Calculated properties

formula, space group, case, theory, remark, result, measured
CaThBr6, "Pmma, #51", mobile electrons, HSE06+SOC, -, Seebeck coefficient at 900 K (doping 1e+18 per cm³) -663 μV/K; Seebeck coefficient at 900 K (doping 1e+19 per cm³) -465 μV/K; Seebeck coefficient at 900 K (doping 1e+20 per cm³) -266 μV/K; Seebeck coefficient at 900 K (doping 1e+21 per cm³) -78 μV/K, -
Au6Zn8Ge, "R-3, #148", -, r2SCAN, "metallic, and in good metals electrons carry most of the heat", bulk over shear modulus 4.00; longitudinal sound speed 3.57 km/s; transverse sound speed 1.54 km/s; mean sound speed 1.74 km/s; Debye temperature 201 K; minimum lattice thermal conductivity 0.55 W/(m K), -
HfGe2F8, C2/m, electrons, r2SCAN+SOC, -, highest power factor over relaxation time (300 K) 19 ×10¹⁰ W/(m K² s); highest power factor over relaxation time (600 K) 33 ×10¹⁰ W/(m K² s); highest power factor over relaxation time (900 K) 38 ×10¹⁰ W/(m K² s), -
Sr3Au2As4, "C2/m, #12", -, r2SCAN+rVV10, -, elastic constant (C11) 84.4 GPa; elastic constant (C12) 39.6 GPa; elastic constant (C13) 31.9 GPa; elastic constant (C22) 150 GPa; elastic constant (C23) 35.1 GPa; elastic constant (C33) 89.5 GPa, -
RbAgAc2F8, "Pmmm, #47", -, r2SCAN shifted to the HSE06 gap, -, refractive index at 589 nm (along a) 1.54; refractive index at 589 nm (along b) 1.53; refractive index at 589 nm (along c) 1.54, -
BaAu2Zn2In, P-3m1, -, r2SCAN, -, mean Bader charge (Ba) 1.32 e; mean Bader charge (Au) -1.09 e; mean Bader charge (Zn) 0.17 e; mean Bader charge (In) 0.52 e, -
tellurium(VI) oxide, "Pnna, #52", -, SCAN, doubtful: it includes the strain energy of another functional's geometry, energy relative to the R-3c structure 40.48 meV/atom, -
M-LiTa3O8, -, -, r2SCAN, -, volume 11 Å³ per atom, volume = 11.41 Å³/atom (diffraction)